crystal & symmetry & system & functional & calculated band gap [eV] & measured \\
\hline
Rb$_{2}$LiIrI$_{6}$ & P$\bar{3}$m1 & under an applied pressure of 1 GPa & DFT-HSE06 & 2.55 & - \\
Ra$_{2}$Ba$_{3}$AuSb$_{3}$ & P6$_{3}$/mcm & - & DFT-r2SCAN & 0.23 & - \\
21H-SiC & P3m1 & +3% biaxial strain in the (0001) plane, other dimensions held & DD-RSH-CAM & 2.59 & unstrained SiC (α (wurtzite), P63mc): band gap 3.3 eV (indirect) \\
YNbN$_{2}$ & Pnma & - & DFT-HSE06 & 0.00 & - \\
Y$_{6}$AgIn$_{3}$ & P2$_{1}$/m & - & DFT-r2SCAN & 0.00 & - \\
Mg$_{4}$STe$_{3}$ & Cm & - & DFT-PBEsol & 1.72 & - \\
AgRuF$_{6}$ & P$\bar{3}$1c & - & DFT-HSE06 & 2.07 & - \\
CaPo & Fm$\bar{3}$m & - & HSE06+D3 & 1.93 & - \\
MgSe & R3m & -0.8% uniaxial strain along [1-100] & DFT-HSE06 & 3.68 & unstrained MgSe (zinc blende, F-43m): band gap 4.05 eV (300 K) \\
Ca$_{3}$Cr$_{2}$O$_{7}$ & Cmc2$_{1}$ & - & r²SCAN+U & 0.78 & - \\
Sn2SF2 & C2/m & - & DFT-HSE06 & 2.10 & - \\
CuSbS$_{2}$ & Pnma & - & HSE06+D3 & 1.72 & optical gap 1.4 eV (taken as an indirect edge, at an unstated temperature, by diffuse reflectance, on a powder) \\
Cs$_{2}$PbZnO$_{4}$ & I$\bar{4}$ & - & DFT-r2SCAN & 1.39 & - \\
In2Se5 & C2/m & - & DFT-HSE06 & 1.53 & - \\
La$_{2}$TaNbO$_{8}$ & P$\bar{1}$ & - & DFT-HSE06 & 5.08 & - \\
V2OF5 & P1 & - & DFT-HSE06 & 2.75 & - \\